YMoGe (P4/nmm); DFT (r2SCAN) (remark: doubtful); D(E) averaged from about 0.2 eV below to about 0.2 eV above E_F: 0.581 states/eV per atom
RuCu3 (#139); DFT (LDA); D(E) averaged from about 0.2 eV below to about 0.2 eV above E_F: 1.119 states/eV per atom; average v_F: 1.701 10⁵ m/s
LaPdBi2 (#129); DFT (r2SCAN); D(E) averaged from about 0.2 eV below to about 0.2 eV above E_F: 0.625 states/eV per atom
Fe2CoZn (#99); DFT (PBEsol); D(E) averaged from about 0.2 eV below to about 0.2 eV above E_F: 0.949 states/eV per atom; average v_F: 1.976 10⁵ m/s; spin polarization ratio near the Fermi energy: -54.77 %; isotropic shear modulus μ (Hill approximation): 57.05 GPa; Hill Young's modulus E_H: 154.4 GPa; second-order elastic constant C11: 184.7 GPa
Lu3YO (#221), P = 0.5 GPa; DFT (r2SCAN); D(E) averaged from about 0.2 eV below to about 0.2 eV above E_F: 1.262 states/eV per atom
TiTaNbIr (F-43m); optB88-vdW; D(E) averaged from about 0.2 eV below to about 0.2 eV above E_F: 0.785 states/eV per atom; average v_F: 3.568 10⁵ m/s
CaSrAgGa (#216); DFT (r2SCAN); D(E) averaged from about 0.2 eV below to about 0.2 eV above E_F: 0.710 states/eV per atom; average v_F: 5.464 10⁵ m/s; orientationally averaged unscreened plasma frequency: 4.791 eV; directionally averaged resistivity–mean free path product: 13.28 10⁻¹⁶ Ω m²
Pt5Ag (#123); DFT (r2SCAN); D(E) averaged from about 0.2 eV below to about 0.2 eV above E_F: 1.340 states/eV per atom
PrPd2In (#225), lattice fixed to that of PrAg2In; DFT (PBEsol); D(E) averaged from about 0.2 eV below to about 0.2 eV above E_F: 2.579 states/eV per atom; average v_F: 1.443 10⁵ m/s; spin polarization ratio near the Fermi energy: 76.37 %; highest spin magnetic moment among all atomic sites: 1.943 μ_B
Hf6PtAl2 (#189), +1.6% uniaxial strain parallel to [1-100]; DFT (PBEsol); D(E) averaged from about 0.2 eV below to about 0.2 eV above E_F: 0.863 states/eV per atom; strain-induced change in total energy: 2.381 meV/atom; applied uniaxial stress (σ > 0 for tension): 2.515 GPa
TiAg2Zn (#139); r2SCAN-L; D(E) averaged from about 0.2 eV below to about 0.2 eV above E_F: 0.535 states/eV per atom; average v_F: 3.922 10⁵ m/s
V2TaSn (#63), (001) biaxial strain, ε = -0.75%; DFT (r2SCAN); D(E) averaged from about 0.2 eV below to about 0.2 eV above E_F: 0.784 states/eV per atom; strain-induced change in total energy: 1.882 meV/atom; ⟨σ_∥⟩ (tension positive): -2.325 GPa
FeCo3Pt3 (#160), lattice fixed to that of FeCo3Ni3; DFT (PBEsol) (remark: doubtful); D(E) averaged from about 0.2 eV below to about 0.2 eV above E_F: 1.159 states/eV per atom
PdMn7 (#225); HISS; D(E) averaged from about 0.2 eV below to about 0.2 eV above E_F: 0.401 states/eV per atom; spin polarization ratio near the Fermi energy: -58.91 %; highest spin magnetic moment among all atomic sites: 3.798 μ_B
Au2InBi2 (P63/mmc), at 4 GPa; BLYP; D(E) averaged from about 0.2 eV below to about 0.2 eV above E_F: 0.350 states/eV per atom
Y3Pt2Ni (#123); HISS; D(E) averaged from about 0.2 eV below to about 0.2 eV above E_F: 0.447 states/eV per atom
NbTi2 (#227), lattice fixed to that of NbV2; DFT (LDA); D(E) averaged from about 0.2 eV below to about 0.2 eV above E_F: 1.465 states/eV per atom
Ta5Zn (#189); DFT (r2SCAN); D(E) averaged from about 0.2 eV below to about 0.2 eV above E_F: 1.279 states/eV per atom; orientationally averaged unscreened plasma frequency: 4.034 eV; ω_p (basal plane): 4.114 eV; free-carrier plasma energy in the c direction: 3.870 eV; directionally averaged resistivity–mean free path product: 8.843 10⁻¹⁶ Ω m²; bulk resistivity × MFP, basal plane: 8.664 10⁻¹⁶ Ω m²
VFePdNi (#10); WC; D(E) averaged from about 0.2 eV below to about 0.2 eV above E_F: 0.967 states/eV per atom; average v_F: 2.710 10⁵ m/s; spin polarization ratio near the Fermi energy: -7.16 %; highest spin magnetic moment among all atomic sites: 2.411 μ_B
SrNi2In2 (110) surface (#12), 11.4 Å thin film; r2SCAN+rVV10; D(E) averaged from about 0.2 eV below to about 0.2 eV above E_F: 0.674 states/eV per atom
TiV6Mn2 (#12); hybrid DFT (HSE06); D(E) averaged from about 0.2 eV below to about 0.2 eV above E_F: 0.597 states/eV per atom
TiW2NiSi4 (#6), -1.2% uniaxial strain parallel to [010]; r2SCAN+rVV10; D(E) averaged from about 0.2 eV below to about 0.2 eV above E_F: 0.602 states/eV per atom; strain-induced change in total energy: 0.369 meV/atom; applied uniaxial stress (σ > 0 for tension): -0.727 GPa
ZrNiSi (001) surface (#139), 12.9 Å thin film; DFT (r2SCAN); D(E) averaged from about 0.2 eV below to about 0.2 eV above E_F: 0.545 states/eV per atom
Sn2Pb3Si3 (Amm2), -1.5% biaxial strain in the (001) plane; TM (remark: doubtful: the k-mesh, or the interpolation on it, may be too coarse); D(E) averaged from about 0.2 eV below to about 0.2 eV above E_F: 0.140 states/eV per atom
WC-type ZrTe, -0.75% uniaxial strain parallel to [11-20]; LAK; D(E) averaged from about 0.2 eV below to about 0.2 eV above E_F: 0.143 states/eV per atom; strain-induced change in total energy: 0.416 meV/atom; applied uniaxial stress (σ > 0 for tension): -0.690 GPa
B2 TiAu, P = 7.5 GPa; HSEsol; D(E) averaged from about 0.2 eV below to about 0.2 eV above E_F: 0.499 states/eV per atom; spin polarization ratio near the Fermi energy: 16.69 %; highest spin magnetic moment among all atomic sites: 0.974 μ_B; vs measured: TiAu (orthorhombic Pmma) at ambient pressure: ordered moment 0.15 μB (for Ti, neutron diffraction)
Ca2PdAu3In2 (P3m1), +1% biaxial strain in the (0001) plane; hybrid DFT (HSE06); D(E) averaged from about 0.2 eV below to about 0.2 eV above E_F: 0.373 states/eV per atom
PtS2 (#164), lattice fixed to that of NiS2; vdW-DF-cx; D(E) averaged from about 0.2 eV below to about 0.2 eV above E_F: 0.164 states/eV per atom; average v_F: 5.020 10⁵ m/s; isotropic shear modulus μ (Hill approximation): 75.84 GPa; Hill Young's modulus E_H: 190.1 GPa; second-order elastic constant C11: 311.8 GPa; second-order elastic constant C12: 112.0 GPa
PtNbMoS6 (#156); r2SCAN+rVV10; D(E) averaged from about 0.2 eV below to about 0.2 eV above E_F: 0.349 states/eV per atom
PtO2F (#20); SCAN+rVV10; D(E) averaged from about 0.2 eV below to about 0.2 eV above E_F: 0.723 states/eV per atom
Ru2Ga3 (I4/mmm), +1.5% uniaxial strain along [100]; HISS; D(E) averaged from about 0.2 eV below to about 0.2 eV above E_F: 0.232 states/eV per atom; strain-induced change in total energy: 2.439 meV/atom; applied uniaxial stress (σ > 0 for tension): 3.840 GPa
UPt2P2 (#129); HISS; D(E) averaged from about 0.2 eV below to about 0.2 eV above E_F: 0.319 states/eV per atom; spin polarization ratio near the Fermi energy: 28.63 %; highest spin magnetic moment among all atomic sites: 2.071 μ_B